First-principles data

Within PET-OMAD-S (machine-learned potential), magnesium sulphate (MgSO4) (Cmcm) is found to have a mean linear thermal expansion coefficient at 300 K of 13.52 10⁻⁶/K, a mean Grüneisen parameter at 300 K of 1.090, a heat capacity at constant pressure at 300 K of 97.80 J/(mol K) and an entropy at 298.15 K of 90.36 J/(mol K). Measurements on it find a linear thermal expansion coefficient of 12.5 10⁻⁶/K (300 K, neutron powder diffraction). Measurements on MgSO4 (orthorhombic) find a standard entropy of 91.6 J/(mol K) (298 K). Measurements on MgSO4 (phase not stated) find a heat capacity of 96.5 J/(mol K) (298 K).
zinc-blende aluminum arsenide (AlAs) was studied in PET-OMAD-S (machine-learned potential), where its mean linear thermal expansion coefficient at 300 K equals 3.844 10⁻⁶/K, its mean Grüneisen parameter at 300 K equals 0.484, its heat capacity at constant pressure at 300 K equals 44.40 J/(mol K) and its entropy at 298.15 K equals 56.46 J/(mol K). Experiment gives it a linear thermal expansion coefficient of 5.2 10⁻⁶/K (sphalerite, 300 to 1100 K, mean, from lattice parameter data), a Grüneisen parameter of 0.66 (high-temperature value, thermal expansion), a heat capacity of 10.95 cal/(mol K) (298 K) and a standard entropy of 60.2 J/(mol K) (cubic, 298 K).
Cu2SrSi2 (Fmmm) was studied in PBEsol, where its mean linear thermal expansion coefficient at 300 K equals 13.18 10⁻⁶/K, its mean Grüneisen parameter at 300 K equals 1.636, its heat capacity at constant pressure at 300 K equals 118.25 J/(mol K) and its entropy at 298.15 K equals 152.30 J/(mol K).
wakefieldite (yttrium orthovanadate) (YVO4) was studied in r2SCAN, where its mean linear thermal expansion coefficient at 300 K equals 3.818 10⁻⁶/K, its mean Grüneisen parameter at 300 K equals 0.691, its heat capacity at constant pressure at 300 K equals 110.76 J/(mol K) and its entropy at 298.15 K equals 113.04 J/(mol K). When it is measured, the linear thermal expansion coefficient is 7.3 10⁻⁶/K and the heat capacity is 104 J/(mol K) (single crystal, 300 K).
Si2TeS3 (C2) was studied in PET-OMAD-S (machine-learned potential), where its mean linear thermal expansion coefficient at 300 K equals 12.62 10⁻⁶/K, its mean Grüneisen parameter at 300 K equals 0.580, its heat capacity at constant pressure at 300 K equals 128.46 J/(mol K) and its entropy at 298.15 K equals 172.50 J/(mol K).
GaAlTi6C2 (Fm-3m) was studied in PET-OMAD-S (machine-learned potential), where its mean linear thermal expansion coefficient at 300 K equals 5.808 10⁻⁶/K, its mean Grüneisen parameter at 300 K equals 1.069, its heat capacity at constant pressure at 300 K equals 205.5 J/(mol K) and its entropy at 298.15 K equals 224.3 J/(mol K).
Within r2SCAN, Ru (Fm-3m) is found to have a mean linear thermal expansion coefficient at 300 K of 8.046 10⁻⁶/K, a mean Grüneisen parameter at 300 K of 2.709, a heat capacity at constant pressure at 300 K of 24.83 J/(mol K) and an entropy at 298.15 K of 32.02 J/(mol K). In experiments on Ru (P63/mmc), the linear thermal expansion coefficient is 6.4 10⁻⁶/K (polycrystal, 298 K, CRC Handbook value) and the standard entropy is 6.839 cal/(mol K) (298.15 K). In experiments on Ru (hcp, P63/mmc), the heat capacity is 24.06 J/(mol K) (298 K).
rock-salt barium telluride (BaTe) (Fm-3m) was studied in PET-OMAD-S (machine-learned potential), where its mean linear thermal expansion coefficient at 300 K equals 17.59 10⁻⁶/K, its mean Grüneisen parameter at 300 K equals 1.634, its heat capacity at constant pressure at 300 K equals 50.54 J/(mol K) and its entropy at 298.15 K equals 101.86 J/(mol K). In the lab, it shows a standard entropy of 99.6 J/(mol K) (298 K).
Hf3Ru4Si (Im-3m) was studied in PET-OMAD-S (machine-learned potential), where its mean linear thermal expansion coefficient at 300 K equals 7.498 10⁻⁶/K, its mean Grüneisen parameter at 300 K equals 1.913, its heat capacity at constant pressure at 300 K equals 189.36 J/(mol K) and its entropy at 298.15 K equals 246.88 J/(mol K).
InY3N (Pm-3m) was studied in PBEsol, where its mean linear thermal expansion coefficient at 300 K equals 8.519 10⁻⁶/K, its mean Grüneisen parameter at 300 K equals 1.353, its heat capacity at constant pressure at 300 K equals 116.80 J/(mol K) and its entropy at 298.15 K equals 162.75 J/(mol K).
Within r2SCAN, B3 magnesium selenide (MgSe) is found to have a mean linear thermal expansion coefficient at 300 K of 5.494 10⁻⁶/K, a mean Grüneisen parameter at 300 K of 0.573, a heat capacity at constant pressure at 300 K of 45.94 J/(mol K) and an entropy at 298.15 K of 64.06 J/(mol K). Experimentally, MgSe (rock salt, Fm-3m) has a heat capacity of 47.98 J/(mol K) (298 K) and a standard entropy of 62.76 J/(mol K) (298 K).
Within r2SCAN, Ga2AsSb (Pmm2) is found to have a mean linear thermal expansion coefficient at 300 K of 6.333 10⁻⁶/K, a mean Grüneisen parameter at 300 K of 0.767, a heat capacity at constant pressure at 300 K of 94.44 J/(mol K) and an entropy at 298.15 K of 141.72 J/(mol K).
Within PET-OMAD-S (machine-learned potential), B2 GaCo is found to have a mean linear thermal expansion coefficient at 300 K of 12.43 10⁻⁶/K, a mean Grüneisen parameter at 300 K of 2.016, a heat capacity at constant pressure at 300 K of 47.40 J/(mol K) and an entropy at 298.15 K of 58.28 J/(mol K).
zirconium silicon sulfide (ZrSiS) (P4/nmm) was studied in r2SCAN, where its mean linear thermal expansion coefficient at 300 K equals 7.911 10⁻⁶/K, its mean Grüneisen parameter at 300 K equals 1.450, its heat capacity at constant pressure at 300 K equals 66.45 J/(mol K) and its entropy at 298.15 K equals 69.21 J/(mol K).
Pt3PdAs8 (R-3) was studied in PET-OMAD-S (machine-learned potential), where its mean linear thermal expansion coefficient at 300 K equals 8.204 10⁻⁶/K, its mean Grüneisen parameter at 300 K equals 1.549, its heat capacity at constant pressure at 300 K equals 282.2 J/(mol K) and its entropy at 298.15 K equals 369.6 J/(mol K).
Within PET-OMAD-S (machine-learned potential), MgAgSb (F-43m) is found to have a mean linear thermal expansion coefficient at 300 K of 19.87 10⁻⁶/K, a mean Grüneisen parameter at 300 K of 2.084, a heat capacity at constant pressure at 300 K of 74.79 J/(mol K) and an entropy at 298.15 K of 121.65 J/(mol K). Measurements on MgAgSb (F-43m) find a linear thermal expansion coefficient of 21 10⁻⁶/K (300 to 693 K, high-temperature powder X-ray diffraction).